Calculated properties

r2SCAN gives Hf3Ni2Si3 (Cmcm) a direction-averaged coefficient of linear thermal expansion (CLTE) at 300 K of 8.0 10⁻⁶/K, a linear thermal expansivity α averaged over the range 300–1000 K of 8.7 10⁻⁶/K, a direction-averaged linear thermal expansivity at 300 K from a full quasi-harmonic calculation of 8.3 10⁻⁶/K, an electronic component α_e of the coefficient of thermal expansion of 0.1 10⁻⁶/K, a mode-averaged Grüneisen parameter ⟨γ⟩ at T = 300 K of 1.70 and a thermal pressure coefficient at 300 K of 4.2 MPa/K. r2SCAN gives Mn3InC (Pm-3m) a direction-averaged coefficient of linear thermal expansion (CLTE) at 300 K of 10.3 10⁻⁶/K, a linear thermal expansivity α averaged over the range 300–1000 K of 11.3 10⁻⁶/K, a direction-averaged linear thermal expansivity at 300 K from a full quasi-harmonic calculation of 10.7 10⁻⁶/K, an electronic component α_e of the coefficient of thermal expansion of -0.1 10⁻⁶/K, a mode-averaged Grüneisen parameter ⟨γ⟩ at T = 300 K of 1.28 and a thermal pressure coefficient at 300 K of 3.4 MPa/K. r2SCAN predicts that Mn2Al3 (P4132) has a direction-averaged coefficient of linear thermal expansion (CLTE) at 300 K of 16.9 10⁻⁶/K, a linear thermal expansivity α averaged over the range 300–1000 K of 18.4 10⁻⁶/K, a direction-averaged linear thermal expansivity at 300 K from a full quasi-harmonic calculation of 18.2 10⁻⁶/K, an electronic component α_e of the coefficient of thermal expansion of 0.1 10⁻⁶/K, a mode-averaged Grüneisen parameter ⟨γ⟩ at T = 300 K of 1.54 and a thermal pressure coefficient at 300 K of 4.1 MPa/K. r2SCAN predicts that LaNiSn2 (Cmcm) has a direction-averaged coefficient of linear thermal expansion (CLTE) at 300 K of 11.9 10⁻⁶/K, a linear thermal expansivity α averaged over the range 300–1000 K of 12.4 10⁻⁶/K, a direction-averaged linear thermal expansivity at 300 K from a full quasi-harmonic calculation of 12.8 10⁻⁶/K, an electronic component α_e of the coefficient of thermal expansion of 0.1 10⁻⁶/K, a mode-averaged Grüneisen parameter ⟨γ⟩ at T = 300 K of 1.68 and a thermal pressure coefficient at 300 K of 2.9 MPa/K. r2SCAN predicts that SrAlSi (P-6m2) has a direction-averaged coefficient of linear thermal expansion (CLTE) at 300 K of 13.8 10⁻⁶/K, a direction-averaged linear thermal expansivity at 300 K from a full quasi-harmonic calculation of 14.9 10⁻⁶/K, an electronic component α_e of the coefficient of thermal expansion of 0.1 10⁻⁶/K, a mode-averaged Grüneisen parameter ⟨γ⟩ at T = 300 K of 1.40, a thermal pressure coefficient at 300 K of 2.1 MPa/K and a relative volume increase due to zero-point motion of 0.57 % of volume. r2SCAN gives chalcopyrite BeSnAs2 a direction-averaged coefficient of linear thermal expansion (CLTE) at 300 K of 6.4 10⁻⁶/K, a linear thermal expansivity α averaged over the range 300–1000 K of 7.6 10⁻⁶/K, a direction-averaged linear thermal expansivity at 300 K from a full quasi-harmonic calculation of 6.6 10⁻⁶/K, a mode-averaged Grüneisen parameter ⟨γ⟩ at T = 300 K of 0.79, a thermal pressure coefficient at 300 K of 1.3 MPa/K and a relative volume increase due to zero-point motion of 0.59 % of volume. r2SCAN+rVV10 gives 2H-MoSe2 (P63/mmc) a direction-averaged coefficient of linear thermal expansion (CLTE) at 300 K of 7.1 10⁻⁶/K, a linear thermal expansivity α averaged over the range 300–1000 K of 7.5 10⁻⁶/K, a direction-averaged linear thermal expansivity at 300 K from a full quasi-harmonic calculation of 7.5 10⁻⁶/K, a mode-averaged Grüneisen parameter ⟨γ⟩ at T = 300 K of 0.39, a thermal pressure coefficient at 300 K of 0.70 MPa/K and a relative volume increase due to zero-point motion of 0.26 % of volume. Experiment gives MoSe2 (P63/mmc) a linear thermal expansion coefficient of 7.2 10⁻⁶/K (in the basal plane, 293 to 1073 K, X-ray diffraction).